Ni6In2C (nickel indium carbide) (Fm-3m, #225) | r2SCAN | shear modulus 52.3 GPa | Young's modulus 143 GPa | Poisson ratio 0.37 | density 9.28 g/cm³ | hydrostatic bulk modulus 180 GPa | universal anisotropy index 0.36
Pd7Se2 (palladium selenide) (P2_1/c, #14) | r2SCAN | shear modulus 32.6 GPa | Young's modulus 91.0 GPa | Poisson ratio 0.40 | density 10.5 g/cm³ | hydrostatic bulk modulus 144 GPa | universal anisotropy index 0.57
Rh2AuSi (rhodium gold silicide) (P4/mmm, #123) | r2SCAN | shear modulus 68.7 GPa | Young's modulus 186 GPa | Poisson ratio 0.35 | density 12.6 g/cm³ | hydrostatic bulk modulus 207 GPa | universal anisotropy index 0.29
La6Ge2VS14 (P3, #143) | r2SCAN | shear modulus 33.7 GPa | Young's modulus 85.9 GPa | Poisson ratio 0.28 | density 4.51 g/cm³ | hydrostatic bulk modulus 63.7 GPa | universal anisotropy index 0.13
Sc-Co-Ir-Zn compound Sc4CoIr2Zn (R-3m, #166) | r2SCAN | shear modulus 58.5 GPa | Young's modulus 153 GPa | Poisson ratio 0.31 | density 8.52 g/cm³ | hydrostatic bulk modulus 131 GPa | universal anisotropy index 0.22
Ti4CoRh3 (P4/mmm) | r2SCAN | shear modulus 59.5 GPa | Young's modulus 162 GPa | Poisson ratio 0.36 | density 8.07 g/cm³ | hydrostatic bulk modulus 193 GPa | universal anisotropy index 0.23
Ba3CrSe5 (barium chromium selenide) (P6_3/mcm, #193) | r2SCAN+U | shear modulus 21 GPa | Young's modulus 54 GPa
ScVF7 (scandium vanadium fluoride) (Cmcm, #63) | r2SCAN+U | shear modulus 31.3 GPa | Young's modulus 84.4 GPa | Poisson ratio 0.35 | density 3.32 g/cm³ | hydrostatic bulk modulus 86.5 GPa | universal anisotropy index 5.4
Li-Sc-In compound Li2ScIn2 (I4/mmm, #139) | r2SCAN | shear modulus 32 GPa | Young's modulus 76 GPa
Hg2TeS (I-42d) | r2SCAN+rVV10 | shear modulus 13 GPa | Young's modulus 36 GPa
Y3PdO (yttrium palladium oxide) (Cmcm, #63) | r2SCAN | shear modulus 33.9 GPa | Young's modulus 90.4 GPa | Poisson ratio 0.33 | density 6.22 g/cm³ | hydrostatic bulk modulus 89.5 GPa | universal anisotropy index 1.0
Mg-Pt-Sn compound Mg2Pt9Sn (P4/mmm, #123) | r2SCAN | shear modulus 79.5 GPa | Young's modulus 212 GPa | Poisson ratio 0.33 | density 17.1 g/cm³ | hydrostatic bulk modulus 212 GPa | universal anisotropy index 0.33
CaScAu2Ga2 (P-3m1) | r2SCAN | shear modulus 43.9 GPa | Young's modulus 111 GPa | Poisson ratio 0.26 | density 8.48 g/cm³ | hydrostatic bulk modulus 71.2 GPa | universal anisotropy index 0.87
Ca-In-Bi compound CaIn2Bi5 (I4/mmm, #139) | r2SCAN+rVV10 | shear modulus 9.4 GPa | Young's modulus 26.6 GPa | Poisson ratio 0.41 | density 9.25 g/cm³ | hydrostatic bulk modulus 48.0 GPa | universal anisotropy index 4.7
LuMn2Ge2 (lutetium manganese germanide) (I4/mmm, #139) | r2SCAN | shear modulus 52.8 GPa | Young's modulus 131 GPa | Poisson ratio 0.24 | density 8.28 g/cm³ | hydrostatic bulk modulus 81.3 GPa | universal anisotropy index 0.19
Ta4FeSi (tantalum iron silicide) (P4/mcc, #124) | r2SCAN | shear modulus 124 GPa | Young's modulus 314 GPa | Poisson ratio 0.26 | density 14 g/cm³ | hydrostatic bulk modulus 219 GPa | universal anisotropy index 0.02
Rb2ThMo3O12 (rubidium thorium molybdenum oxide) (C2/c, #15) | r2SCAN | shear modulus 19.0 GPa | Young's modulus 48.0 GPa | Poisson ratio 0.27 | density 4.93 g/cm³ | hydrostatic bulk modulus 33.1 GPa | universal anisotropy index 0.58; vs lab value: Rb2ThMo3O12 (monoclinic): density = 4.99 g/cm³ (single crystal)
tetragonal ZnP2 | r2SCAN | shear modulus 47.5 GPa | Young's modulus 118 GPa | Poisson ratio 0.24 | density 3.59 g/cm³ | hydrostatic bulk modulus 77.3 GPa | universal anisotropy index 0.23; vs lab value: shear modulus = 39.3 GPa (by ultrasound, on a single crystal), density = 3.51 g/cm³ (tetragonal), bulk modulus = 62.91 GPa (listed as experimental)
SrFe3(PO4)3 (Imma, #74) | r2SCAN+U | shear modulus 58.1 GPa | Young's modulus 149 GPa | Poisson ratio 0.29 | density 3.88 g/cm³ | hydrostatic bulk modulus 116 GPa | universal anisotropy index 0.10
La2MnH6 (lanthanum manganese hydride) (Fm-3m, #225) | r2SCAN | shear modulus 23 GPa | Young's modulus 63 GPa
Co-Ni-Rh compound Co2Ni8Rh (C2/m, #12) | r2SCAN | shear modulus 103 GPa | Young's modulus 269 GPa | Poisson ratio 0.30 | density 9.55 g/cm³ | hydrostatic bulk modulus 224 GPa | universal anisotropy index 1.2
Sc-Pd-Sn compound Sc2Pd3Sn (P-3m1, #164) | r2SCAN | shear modulus 41 GPa | Young's modulus 112 GPa
Ti-Fe compound TiFe (Pm-3m, #221) | r2SCAN | shear modulus 117 GPa | Young's modulus 295 GPa | Poisson ratio 0.26 | density 6.79 g/cm³ | hydrostatic bulk modulus 207 GPa | universal anisotropy index 0.40; vs lab value: density = 6.5 g/cm³ (CsCl type)
CuAlCl4 (P-42c) | r2SCAN | shear modulus 8 GPa | Young's modulus 20 GPa
Mn3PaO6 (P1) | r2SCAN | shear modulus 43 GPa | Young's modulus 116 GPa
PbMgGa2N4 (lead magnesium gallium nitride) (I-42m, #121) | r2SCAN | shear modulus 75 GPa | Young's modulus 193 GPa
Zr-Ni-Al compound Zr2NiAl3 (R-3m, #166) | r2SCAN | shear modulus 95 GPa | Young's modulus 230 GPa
Ni5Sb2 (nickel antimonide) (C2/m, #12) | r2SCAN | shear modulus 57.2 GPa | Young's modulus 154 GPa | Poisson ratio 0.35 | density 9.58 g/cm³ | hydrostatic bulk modulus 165 GPa | universal anisotropy index 0.40
Cu3V(PO4)4 (Pm, #6) | r2SCAN | shear modulus 44.5 GPa | Young's modulus 107 GPa | Poisson ratio 0.20 | density 3.87 g/cm³ | hydrostatic bulk modulus 58.1 GPa | universal anisotropy index 1.6
Cs12Cu5V6O24 (P-1) | r2SCAN+U | shear modulus 9 GPa | Young's modulus 23 GPa
MgBeAl2Si2N6 (P1, #1) | r2SCAN | shear modulus 132 GPa | Young's modulus 326 GPa
Sr4Ir (Fdd2) | r2SCAN | shear modulus 9.5 GPa | Young's modulus 24.2 GPa | Poisson ratio 0.27 | density 4.04 g/cm³ | hydrostatic bulk modulus 17.3 GPa | universal anisotropy index 0.16